r2SCAN + SOC gives holes in Al$_6$Ca$_5$O$_{14}$ in #36 (remark: The holes are so heavy that they may hop rather than move in bands, which the calculation assumes) a (PF/τ)_max (300 K) of 3.9 ×10¹⁰ W/(m K² s), a (PF/τ)_max (600 K) of 4.8 ×10¹⁰ W/(m K² s) and a (PF/τ)_max (900 K) of 4.8 ×10¹⁰ W/(m K² s).
r2SCAN+rVV10 predicts that C8H5LiO4 in P21/c has a bulk elastic modulus of 24 GPa.
r2SCAN+rVV10 predicts that C$_{10}$H$_8$Br$_2$HgN$_2$S$_2$ in #15 has a rigidity modulus of 3.9 GPa, a modulus of elasticity of 10.5 GPa, a Poisson ratio of 0.34, a theoretical density of 2.71 g/cc, a bulk modulus of 10.7 GPa and a universal elastic anisotropy index of 10.
optB88-vdW gives LaPd3In2 in P63/mmc a density of states within about 0.4 eV of the Fermi energy of 0.529 states/eV per atom.
r2SCAN with HSE06 band edges gives the nitrogen self-interstitial in AlGaN$_2$ in #156 a ZPL energy for electron capture by the 0 charge state of 1.59 eV, a structural relaxation energy after a defect of charge 0 captures an electron of 0.82 eV, a ⟨ħω⟩ (e⁻ capture, initial q = 0) of 93 meV, a lower limit on the Huang–Rhys factor for electron capture by a center of charge 0 of 8.8, a classical barrier height E$_b$ for radiationless electron capture at defect charge 0 of 0.18 eV and a free-to-bound emission peak (radiative electron capture, initial q = 0) of 0.77 eV.
r2SCAN predicts that AlPd$_6$La$_2$B in #166 has a mean atomic volume of 18.5 A^3/atom.
r2SCAN predicts that B20 GaPd has a real part of the dielectric function at 633 nm of 5.9 and an imaginary relative permittivity (2nk) at 633 nm of 27.
r2SCAN with HSE06 band edges gives a carbon-on-oxygen substitution in scheelite-type CaSeO$_4$ an unpaired-electron count n$_{unp}$ at a net charge of +4 of 0.00, an unpaired-electron count n$_{unp}$ at a net charge of +2 of 0.00, an unpaired-electron count n$_{unp}$ at a net charge of +1 of 1 and an unpaired-electron count n$_{unp}$ at a net charge of 0 of 0.00.
r2SCAN gives LaCaSi in #62 a μ_0M_s of 0.13 T and a DOS spin polarization at E$_F$ of 85 %.
r2SCAN gives Pd$_5$LaP in #123 an unscreened Drude plasma energy of 3.42 eV, a minimum unscreened plasma energy over polarizations of 3.29 eV, a first (lowest) plasmon energy of 21.54 eV, a solar absorptance of an opaque sample of 49 %, a fraction of daylight transmitted by a 10-nm-thick film of 22 % and a hyperbolic spectral bandwidth Δ(ħω) of 0.00 eV.
r2SCAN+rVV10 gives SnKS$_4$ in #14 a band gap pressure coefficient of -16.8 meV/GPa, a calculated band gap volume deformation potential of 0.36 eV, a calculated volume deformation potential of the minimum direct band gap of 0.11 eV and a bulk modulus of 21.2 GPa.
HSE06 gives WSc$_2$O$_6$ in #136 (wavelength: 589) a 589 nm refractive index calculated with the HSE06 hybrid functional of 2.19 and a birefringence at 589 nm from the HSE06 band structure of 0.083.
r2SCAN gives Al$_{10}$Rh$_2$Y in #63 an Im ε$_{inter}$ at ħω = 0.5 eV of 66, an Im ε$_{inter}$ at ħω = 0.75 eV of 55, an Im ε$_{inter}$ at ħω = 1 eV of 48, an Im ε$_{inter}$ at ħω = 1.25 eV of 43, an Im ε$_{inter}$ at ħω = 1.5 eV of 32 and an Im ε$_{inter}$ at ħω = 2 eV of 34.
r2SCAN gives Ni$_2$CaSb$_2$ in #129 a shortest Ni–Sb bond length of 2.50 Å and a shortest Ca–Ni bond length of 3.27 Å.
r2SCAN gives La5Ag4Cu in P4/mmm a mean atomic volume of 27.0 A^3/atom.
r2SCAN+rVV10 predicts that calcium telluride (100) (Fm$\bar{3}$m) with a tantalum(100) (Im$\bar{3}$m) overlayer has a shortest distance across the interface of 3.06 Å and an interfacial dipole of 1.56 eV.
r2SCAN gives MgTlBiCl6 in P312 (+2.4% biaxial strain in the (11-20) plane) an ε(0) of 10.9.
r2SCAN+rVV10 predicts that In$_2$AsP in #115 has a rigidity modulus of 31 GPa and a modulus of elasticity of 80 GPa.
r2SCAN predicts that Ni$_2$MoB$_4$ in #71 has a volume-normalised absorption cross-section of a small spherical particle in water over 400–700 nm of 13 μm²/μm³ and a volume-normalised absorption cross-section of a small spherical particle in water over 700–1350 nm of 5.5 μm²/μm³.
r2SCAN gives Sc$_3$NTe$_3$ in #14 a shortest Sc–N bond length of 2.07 Å and a shortest Sc–Te bond length of 2.89 Å.
r2SCAN predicts that Mn6Rh5Pd in Cmmm has a density of states within about 0.4 eV of the Fermi energy of 0.702 states/eV per atom, a spin polarisation in the vicinity of the Fermi level of 57.31 %, a Voigt–Reuss–Hill shear modulus of 83.26 GPa, a Hill-averaged Young's modulus of 214.4 GPa, a largest atomic spin magnetic moment of 3.905 Bohr magnetons and an isotropic Poisson ratio (VRH) of 0.288.
r2SCAN predicts that PtPdS$_2$ in #53 (at 600 K) has a median free path of the heat carriers of 65 nm, a median v$_g$ (heat carriers) of 2.4 km s⁻¹ and a median relaxation time of heat-carrying phonons of 24 ps.
r2SCAN predicts that the (001) surface of Os4Al13 in C2/m (ending in half a plane of Al over Al and Al) has a mean tensile surface stress (τ$_{11}$ + τ$_{22}$)/2 of 1.6 N/m.
r2SCAN+rVV10 gives Cu$_2$BiTlCl$_6$ in #148 a shortest Cu–Cl bond length of 2.21 Å, a shortest Bi–Cl bond length of 2.73 Å and a shortest Tl–Cl bond length of 3.12 Å.
PBEsol gives Si$_4$CGe$_3$ in #38 a lowest optical phonon frequency at Γ (imaginary shown as negative) of 80.64 cm-1.
When Zn2Y (Imma) is measured, the formation enthalpy is -143.8 kJ/mol (powder, 298 K, zinc vapour pressure by dew point). the RPA on formation and cohesion (on r2SCAN's orbitals) predicts that Zn$_2$Y in #74 has a formation energy from exact exchange plus RPA correlation (EXX+RPA) of -0.42 eV/atom and a cohesive energy in the random-phase approximation of 2.59 eV/atom.
r2SCAN+rVV10 predicts that strontium selenide (100) (Fm$\bar{3}$m) with an actinium(100) (Fm$\bar{3}$m) overlayer (remark: this method failed a lab check: work of separation) has a work of separation (WoS) of 0.643 J m⁻².
r2SCAN+rVV10 shifted to the HSE06 gap predicts that AuSbTe in C2/c has a static index of refraction (electronic only) of 5.91, an electronic part of the relative permittivity (ε$_{el}$) of 35.0, a 589 nm refractive index of 4.37, a birefringence Δn at long wavelengths of 0.677, a double refraction for 589 nm light of 0.463 and a direct optical absorption onset E$_{onset}$ at 1 μm⁻¹ of 0.71 eV.
r2SCAN predicts that Cu$_2$BaGe$_2$O$_7$ in #62 has an elastic constant C$_{11}$ of 91.7 GPa, an elastic constant C$_{12}$ of 56.3 GPa, an elastic constant C$_{13}$ of 65.8 GPa, an elastic constant C$_{22}$ of 165 GPa, an elastic constant C$_{23}$ of 68.1 GPa and an elastic constant C$_{33}$ of 136 GPa.
r2SCAN gives Al$_2$Rh$_3$Ta in #123 a total DOS at the Fermi energy calculated with SOC of 0.30 per eV per atom and a cohesive energy per atom with spin-orbit coupling (SOC) of 6.05 eV/atom.
r2SCAN predicts that MnPt$_2$Si in #63 (remark: the magnetic order is undecided) has a largest site-resolved magnetic moment of 4.09 Bohr magnetons, a μ_0M_s of 0.82 T, an absolute spin polarisation at the Fermi level of 25 % and an energy of the lowest non-ferromagnetic order relative to the ferromagnetic state of 0.0 meV per magnetic atom.
HSE06 predicts that ZnCdMgO$_3$ in #164 (-1% uniaxial strain along [0001]) has a calculated electronic band gap of 2.73 eV.